According to PET-OMAD-S (machine-learned potential), tetragonal BeHgS2 (P-4m2) has an elastic constant C44 of 40.43 GPa, a Voigt-Reuss-Hill Poisson ratio ν_VRH of 0.316, an isotropic aggregate V_P of 4.400 km s⁻¹, a polycrystalline shear wave velocity of 2.281 km s⁻¹ and a Debye temperature derived from elastic moduli of 284.9 K.

At the PET-OMAD-S (machine-learned potential) level, alpha-LiGaO2 (R-3m) shows an elastic constant C44 of 44.79 GPa, a Voigt-Reuss-Hill Poisson ratio ν_VRH of 0.258, an isotropic aggregate V_P of 6.731 km s⁻¹, a polycrystalline shear wave velocity of 3.842 km s⁻¹ and a Debye temperature derived from elastic moduli of 614.7 K. When LiGaO2 (orthorhombic, class 2mm, Pna21) is measured, the transverse speed of sound is 3500 m/s (piezoelectrically stiffened shear mode v4D).

At the PET-OMAD-S (machine-learned potential) level, CdZnSSe (P3m1) shows an elastic constant C44 of 19.08 GPa, a Voigt-Reuss-Hill Poisson ratio ν_VRH of 0.339, an isotropic aggregate V_P of 4.146 km s⁻¹, a polycrystalline shear wave velocity of 2.047 km s⁻¹ and a Debye temperature derived from elastic moduli of 239.0 K.

According to GGA-PBEsol, beta′-AgMg has an elastic constant C44 of 56.09 GPa, a Voigt-Reuss-Hill Poisson ratio ν_VRH of 0.310, an isotropic aggregate V_P of 4.316 km s⁻¹, a polycrystalline shear wave velocity of 2.265 km s⁻¹ and a Debye temperature derived from elastic moduli of 289.6 K. Measurements on it find a C44 of 47.5 GPa (at 300 K, by ultrasonic pulse-echo, on a single crystal).

At the GGA-PBE level, rhombohedral HgSSeZn (R3m) shows an elastic constant C44 of 17.99 GPa, a Voigt-Reuss-Hill Poisson ratio ν_VRH of 0.334, an isotropic aggregate V_P of 3.519 km s⁻¹, a polycrystalline shear wave velocity of 1.756 km s⁻¹ and a Debye temperature derived from elastic moduli of 200.2 K.

According to PET-OMAD-S (machine-learned potential), rhombohedral InN2Sc (R3m) has an elastic constant C44 of 34.19 GPa, a Voigt-Reuss-Hill Poisson ratio ν_VRH of 0.351, an isotropic aggregate V_P of 6.113 km s⁻¹, a polycrystalline shear wave velocity of 2.929 km s⁻¹ and a Debye temperature derived from elastic moduli of 399.2 K.

At the EAM (force field) level, tetragonal AgCuPt2 (P4/mmm) shows an elastic constant C44 of 92.85 GPa, a Voigt-Reuss-Hill Poisson ratio ν_VRH of 0.360, an isotropic aggregate V_P of 4.293 km s⁻¹, a polycrystalline shear wave velocity of 2.009 km s⁻¹ and a Debye temperature derived from elastic moduli of 278.2 K.

At the PET-OMAD-S (machine-learned potential) level, tetragonal Cd3Se4Sn (P4/mmm) shows an elastic constant C44 of 20.41 GPa, a Voigt-Reuss-Hill Poisson ratio ν_VRH of 0.312, an isotropic aggregate V_P of 3.815 km s⁻¹, a polycrystalline shear wave velocity of 1.995 km s⁻¹ and a Debye temperature derived from elastic moduli of 232.8 K.

At the PET-OMAD-S (machine-learned potential) level, trigonal Ga3P2Sb (P3m1) shows an elastic constant C44 of 32.74 GPa, a Voigt-Reuss-Hill Poisson ratio ν_VRH of 0.269, an empirically predicted hardness H_V of 5.447 GPa, an isotropic aggregate V_P of 4.878 km s⁻¹, a polycrystalline shear wave velocity of 2.742 km s⁻¹ and a Debye temperature derived from elastic moduli of 321.0 K.

According to GGA-PBEsol, cubic Ag2SnY (Fm-3m) has an elastic constant C44 of 41.74 GPa and a Voigt-Reuss-Hill Poisson ratio ν_VRH of 0.399.

At the GGA-PBE level, fcc lithium shows an elastic constant C44 of 11.34 GPa and a Voigt-Reuss-Hill Poisson ratio ν_VRH of 0.321. In experiments on Li (Im-3m), the Poisson's ratio is 0.362.

According to PET-OMAD-S (machine-learned potential), CaAl2Si2-type As2BaCd2 has an elastic constant C44 of 23.51 GPa, a Voigt-Reuss-Hill Poisson ratio ν_VRH of 0.267, an isotropic aggregate V_P of 3.585 km s⁻¹, a polycrystalline shear wave velocity of 2.023 km s⁻¹ and a Debye temperature derived from elastic moduli of 224.0 K.

At the PET-OMat-S (machine-learned potential) level, tetragonal CHfSiZr (P4/mmm) shows an elastic constant C44 of 42.41 GPa, a Voigt-Reuss-Hill Poisson ratio ν_VRH of 0.304, an isotropic aggregate V_P of 5.491 km s⁻¹, a polycrystalline shear wave velocity of 2.914 km s⁻¹ and a Debye temperature derived from elastic moduli of 383.7 K.

According to PET-OMAD-S (machine-learned potential), rhombohedral AgAl3 (R-3m) has an elastic constant C44 of 41.37 GPa, a Voigt-Reuss-Hill Poisson ratio ν_VRH of 0.321, an isotropic aggregate V_P of 5.301 km s⁻¹, a polycrystalline shear wave velocity of 2.722 km s⁻¹ and a Debye temperature derived from elastic moduli of 358.9 K.

At the PET-OMAD-S (machine-learned potential) level, cubic HgSr (Pm-3m) shows an elastic constant C44 of 17.13 GPa, a Voigt-Reuss-Hill Poisson ratio ν_VRH of 0.255, an isotropic aggregate V_P of 2.649 km s⁻¹, a polycrystalline shear wave velocity of 1.518 km s⁻¹ and a Debye temperature derived from elastic moduli of 161.7 K.

According to PET-MAD-S 1.6 (machine-learned potential), tetragonal NRuW (P4/nmm) has an elastic constant C44 of 59.58 GPa, a Voigt-Reuss-Hill Poisson ratio ν_VRH of 0.341, an isotropic aggregate V_P of 5.871 km s⁻¹, a polycrystalline shear wave velocity of 2.884 km s⁻¹ and a Debye temperature derived from elastic moduli of 427.4 K.

According to GGA-PBEsol, cubic GaLi2Rh (F-43m) has an elastic constant C44 of 65.18 GPa, a Voigt-Reuss-Hill Poisson ratio ν_VRH of 0.314, an isotropic aggregate V_P of 4.910 km s⁻¹, a polycrystalline shear wave velocity of 2.559 km s⁻¹ and a Debye temperature derived from elastic moduli of 363.2 K.

At the PET-OMAD-S (machine-learned potential) level, tetragonal AgLi (I41/amd) shows an elastic constant C44 of 36.85 GPa, a Voigt-Reuss-Hill Poisson ratio ν_VRH of 0.312, an isotropic aggregate V_P of 3.626 km s⁻¹, a polycrystalline shear wave velocity of 1.894 km s⁻¹ and a Debye temperature derived from elastic moduli of 253.0 K.

According to PET-MAD-S 1.6 (machine-learned potential), trigonal C2NbTa3 (P3m1) has an elastic constant C44 of 80.74 GPa, a Voigt-Reuss-Hill Poisson ratio ν_VRH of 0.306, an isotropic aggregate V_P of 5.394 km s⁻¹, a polycrystalline shear wave velocity of 2.851 km s⁻¹ and a Debye temperature derived from elastic moduli of 394.8 K.

At the MACE-MPA-0 (machine-learned potential) level, tetragonal CuInNi (I4mm) shows an elastic constant C44 of 58.99 GPa and a Voigt-Reuss-Hill Poisson ratio ν_VRH of 0.389.

According to PET-OMAD-S (machine-learned potential), α-germanium telluride (at 1.5 GPa) has an elastic constant C44 of 46.97 GPa, a Voigt-Reuss-Hill Poisson ratio ν_VRH of 0.241, an isotropic aggregate V_P of 3.589 km s⁻¹, a polycrystalline shear wave velocity of 2.096 km s⁻¹ and a Debye temperature derived from elastic moduli of 236.1 K. Experimentally, GeTe (R3m) at ambient pressure has a Poisson's ratio of 0.27 (resonant ultrasound spectroscopy at room temperature) and a longitudinal speed of sound of 3.3 km/s (polycrystal, resonant ultrasound spectroscopy). Experimentally, GeTe (rhombohedral, R3m) at ambient pressure has a transverse speed of sound of 1.959 km/s (ceramic, 300 K, ultrasonic flaw detector). Experimentally, GeTe (trigonal, distorted NaCl, R3m) at ambient pressure has a Debye temperature of 205 K (calorimetric, three-dimensional Debye fit, 50 K to room temperature).

At the MACE-MPA-0 (machine-learned potential) level, trigonal HfNRu (P3m1) shows an elastic constant C44 of 39.57 GPa, a Voigt-Reuss-Hill Poisson ratio ν_VRH of 0.350, an isotropic aggregate V_P of 4.106 km s⁻¹, a polycrystalline shear wave velocity of 1.974 km s⁻¹ and a Debye temperature derived from elastic moduli of 279.1 K.

According to Stillinger-Weber (force field), tetragonal HgS3Zn2 (I-4m2) has an elastic constant C44 of 20.86 GPa, a Voigt-Reuss-Hill Poisson ratio ν_VRH of 0.370, an isotropic aggregate V_P of 4.380 km s⁻¹, a polycrystalline shear wave velocity of 1.986 km s⁻¹ and a Debye temperature derived from elastic moduli of 239.9 K.

According to PET-OMAD-S (machine-learned potential), zircon-type lutetium arsenate has an elastic constant C44 of 46.03 GPa, a Voigt-Reuss-Hill Poisson ratio ν_VRH of 0.298, an isotropic aggregate V_P of 5.369 km s⁻¹, a polycrystalline shear wave velocity of 2.881 km s⁻¹ and a Debye temperature derived from elastic moduli of 406.8 K.

At the PET-OMAD-S (machine-learned potential) level, rhombohedral CdMgSe2 (R3m) shows an elastic constant C44 of 11.75 GPa, a Voigt-Reuss-Hill Poisson ratio ν_VRH of 0.377, an isotropic aggregate V_P of 3.853 km s⁻¹, a polycrystalline shear wave velocity of 1.712 km s⁻¹ and a Debye temperature derived from elastic moduli of 191.4 K.

According to GGA-PBE, bcc molybdenum has an elastic constant C44 of 99.93 GPa, a Voigt-Reuss-Hill Poisson ratio ν_VRH of 0.304, an isotropic aggregate V_P of 6.438 km s⁻¹, a polycrystalline shear wave velocity of 3.413 km s⁻¹ and a Debye temperature derived from elastic moduli of 452.6 K. As measured, Mo (Im-3m) has a C44 of 109 GPa (bcc, single crystal, 300 K), a Poisson's ratio of 0.3 (bcc, polycrystal, from sound speeds), a longitudinal speed of sound of 6250 m/s (298 K), a transverse speed of sound of 3.35 km/s (polycrystal, 295 K) and a Debye temperature of 450 K (bcc).

At the GGA-PBEsol level, rocksalt scandium monosulfide (Fm-3m) (at 5 GPa) shows an elastic constant C44 of 37.11 GPa, a Voigt-Reuss-Hill Poisson ratio ν_VRH of 0.283, an isotropic aggregate V_P of 7.514 km s⁻¹, a polycrystalline shear wave velocity of 4.135 km s⁻¹ and a Debye temperature derived from elastic moduli of 540.8 K.

According to GGA-PBEsol, Heusler Cu2InLu has an elastic constant C44 of 62.97 GPa, a Voigt-Reuss-Hill Poisson ratio ν_VRH of 0.306, an isotropic aggregate V_P of 4.016 km s⁻¹, a polycrystalline shear wave velocity of 2.123 km s⁻¹ and a Debye temperature derived from elastic moduli of 275.8 K.

At the GGA-PBE level, tetragonal Ge2HfO8Zr (I-4) shows an elastic constant C44 of 67.82 GPa, a Voigt-Reuss-Hill Poisson ratio ν_VRH of 0.315, an isotropic aggregate V_P of 6.774 km s⁻¹, a polycrystalline shear wave velocity of 3.517 km s⁻¹ and a Debye temperature derived from elastic moduli of 531.9 K.

According to GGA-PBEsol, akimotoite (MgSiO3) (R-3) has an elastic constant C44 of 102.7 GPa, a frequency of the highest optical mode at Γ in the computed cell of 776.0 cm^-1, a Voigt-Reuss-Hill Poisson ratio ν_VRH of 0.242, an isotropic aggregate V_P of 9.901 km s⁻¹, a polycrystalline shear wave velocity of 5.773 km s⁻¹ and a Debye temperature derived from elastic moduli of 922.2 K. As measured, it has a C44 of 106 GPa (ilmenite, single crystal), a Poisson's ratio of 0.24 (akimotoite), a longitudinal speed of sound of 10.11 km/s (ilmenite, 298 K, VRH aggregate from single-crystal moduli), a transverse speed of sound of 5.89 km/s (ilmenite, 298 K, isotropic average from elastic moduli) and a Debye temperature of 943 K (ilmenite, from elastic constants, from room-temperature mean sound velocity).

At the PET-OMat-S (machine-learned potential) level, In2BP3 (I-4m2) shows an elastic constant C44 of 45.29 GPa, a Voigt-Reuss-Hill Poisson ratio ν_VRH of 0.292, an empirically predicted hardness H_V of 5.751 GPa, an isotropic aggregate V_P of 5.395 km s⁻¹, a polycrystalline shear wave velocity of 2.922 km s⁻¹ and a Debye temperature derived from elastic moduli of 353.7 K.

According to PET-OMAD-S (machine-learned potential), rhombohedral sodium bismuth sulfide (NaBiS2) (R-3m) has an elastic constant C44 of 26.93 GPa, a Voigt-Reuss-Hill Poisson ratio ν_VRH of 0.244, an isotropic aggregate V_P of 3.820 km s⁻¹, a polycrystalline shear wave velocity of 2.224 km s⁻¹ and a Debye temperature derived from elastic moduli of 256.5 K.